DFT results

formula & symmetry & system & experiment & theory & remark & result \\
\hline
zinc-blende ZnSe & F$\bar{4}$3m & +3% axial strain along [001] at fixed cross-section & unstrained ZnSe (sphalerite, F-43m): band gap = 2.58 eV (at Γ) & GW (G0W0 from HSE06) & - & calculated smallest direct gap 2.741 eV \\
K$_{2}$H$_{6}$GeO$_{6}$ & R$\bar{3}$ & - & - & AM05 & - & calculated smallest direct gap 4.400 eV \\
Rb$_{3}$RhH$_{6}$ & Fm$\bar{3}$m & -1.6% [110] uniaxial strain & - & HSE06 & - & calculated smallest direct gap 4.605 eV \\
InVO4 & F-43m & on the lattice of InTaO4 & - & HSE06 & - & calculated smallest direct gap 4.544 eV \\
Rb$_{2}$PbZnF$_{6}$ & Fm$\bar{3}$m & lattice fixed to that of Rb$_{2}$CdZnF$_{6}$ & - & SCAN & - & calculated smallest direct gap 5.131 eV \\
Au$_{2}$SiS$_{3}$ & Cc & - & - & evGW@r2SCAN & - & calculated smallest direct gap 2.994 eV \\
Y$_{2}$C$_{3}$N$_{6}$ & R$\bar{3}$c & - & - & DD-r2SCANH & - & calculated smallest direct gap 6.543 eV \\
NbCoTe$_{2}$ & P3m1 & 2D form, 2 monolayers & - & HSE03 & doubtful: the run may have ended in a false, metastable or unconverged electronic or spin state & calculated smallest direct gap 0.291 eV \\
MgCd2WO6 & R3 & at 2.5 GPa & - & DD-RSH-CAM & - & calculated smallest direct gap 5.141 eV \\
Ga$_{4}$AlBAs$_{6}$ & P3m1 & lattice fixed to that of Ga$_{4}$AlBP$_{6}$ & - & evGW@r2SCAN & - & calculated smallest direct gap 1.131 eV \\
C$_{6}$H$_{8}$N$_{8}$O$_{8}$ & C2/m & - & - & HSE06+D3 & - & calculated smallest direct gap 2.131 eV; hole mass (harmonic mean over directions) 1.316 m_e \\
AlBN$_{2}$ & R3m & shear strain of +1.5% between the [1$\bar{1}$00] and [0001] directions & - & PBEsol & - & calculated smallest direct gap 3.629 eV \\
Tl2SCl6 & Fm-3m & - & - & HSE06 & - & calculated smallest direct gap 2.981 eV \\
Hf3Zr3S2Se10 & Cm & - & - & rev-vdW-DF2 & - & calculated smallest direct gap 0.337 eV \\
Bi2Sb2Ga2Te9 & C2/m & - & - & r2SCAN+SOC & doubtful: the gap is so narrow that the bands may be crossed or inverted & calculated smallest direct gap 0.129 eV \\
YWN$_{3}$ & R3c & -3% [11$\bar{2}$0] uniaxial strain & - & DD-PBE0+SOC & - & calculated smallest direct gap 1.976 eV \\
Sr$_{3}$Al$_{3}$Ge$_{2}$TaO$_{14}$ & P321 & lattice fixed to that of Sr$_{3}$Ga$_{3}$Ge$_{2}$TaO$_{14}$ & - & LDA & - & calculated smallest direct gap 3.908 eV \\
hafnon (hafnium silicate) & - & +1% biaxial strain parallel to (110) & - & HSE06 & - & calculated smallest direct gap 7.580 eV; energy relative to the unstrained cell 2.354 meV/atom; mean in-plane stress, positive in tension 3.475 GPa \\
Li$_{4}$CuBr$_{5}$ & R3m & - & - & HSE06 & - & calculated smallest direct gap 3.374 eV \\
ZnAlAsSe & R3m & -0.5% biaxial strain parallel to (0001) & - & B3LYP & - & calculated smallest direct gap 2.811 eV \\
Ag$_{2}$Al$_{2}$Se$_{3}$Te & C2 & - & - & HSE06 & - & calculated smallest direct gap 2.174 eV \\
BaHOI & P6$_{3}$mc & pressure: 1.5 GPa & - & evGW0@PBEsol & - & calculated smallest direct gap 6.194 eV \\
SnHg3S4 & P-43m & -1% biaxial strain in the (001) plane & - & v2-sregTM & - & calculated smallest direct gap 1.075 eV \\
YScN$_{2}$ & Pmmn & +0.75% biaxial strain parallel to (001) & - & r2SCAN & - & calculated smallest direct gap 0.459 eV \\
SrLaAsS & R3m & shear strain of +1.8% between the [11$\bar{2}$0] and [0001] directions & - & HSE06 & - & calculated smallest direct gap 1.627 eV \\
3R-tungsten disulfide & R3m & - & smallest direct gap = 2.06 eV (3R, 77 K, A exciton transition energy, exciton binding not added); WS2 (single-layer 2H, P63/mmc): hole mass = 0.45 m_e (monolayer, doped, 85 K, ARPES) & HSE06+D3 & - & calculated smallest direct gap 2.427 eV; hole mass (harmonic mean over directions) 0.652 m_e \\
NaRb$_2$AsCl$_6$ & No. 225 & - & - & HSEsol & - & calculated smallest direct gap 4.085 eV; median energy of the optical transitions 9.050 eV \\
SnHgS$_{2}$ & P$\bar{3}$m1 & - & - & TM & doubtful: the gap is so narrow that the bands may be crossed or inverted & calculated smallest direct gap 0.545 eV \\
Mg$_{2}$Sn$_{2}$P$_{3}$As & C2 & +2.25% biaxial strain parallel to (001) & - & HISS & - & calculated smallest direct gap 2.147 eV; energy relative to the unstrained cell 8.481 meV/atom; mean in-plane stress, positive in tension 2.364 GPa \\
K4Cu2AsSb & Amm2 & -2% uniaxial strain along [100] & - & DD-RSH-CAM & - & calculated smallest direct gap 2.233 eV \\
Ga$_{7}$AlAs$_{2}$Sb$_{6}$ & Pm & +0.8% biaxial strain parallel to (001) & - & M05-2X & - & calculated smallest direct gap 2.532 eV \\
C$_{10}$H$_{4}$F$_{2}$O$_{2}$S & Pnma & - & - & HSE06+D3 & - & calculated smallest direct gap 4.674 eV \\